{"formula": "ThBe13 (fcc, Fm-3c, 112 atoms per cell)", "source": "measured", "unit cell volume [Å³]": 1113}
{"formula": "LiScO2 (I41/amd, 16 atoms per cell, powder)", "source": "measured", "unit cell volume [Å³]": 163}
{"formula": "Cs2VF6 (hexagonal K2MnF6 type, P63mc, 18 atoms per cell)", "source": "measured", "unit cell volume [Å³]": 344.3}
{"formula": "B3N3H6 (tetragonal, P41212, 48 atoms per cell, 160 K)", "source": "measured", "unit cell volume [Å³]": 486.9}
{"formula": "RbSb (P212121, 16 atoms per cell, diffraction)", "source": "measured", "unit cell volume [Å³]": 674.7}
{"formula": "Nb3Al (A15, Pm-3n, 8 atoms per cell)", "source": "measured", "unit cell volume [Å³]": 139.8}
{"formula": "Li2MgPb (Fm-3m, 16 atoms per cell, diffraction)", "source": "measured", "unit cell volume [Å³]": 317.5}
{"formula": "C7H8AgN3O4 (P-1, 46 atoms per cell, 173 K, diffraction)", "source": "measured", "unit cell volume [Å³]": 456.9}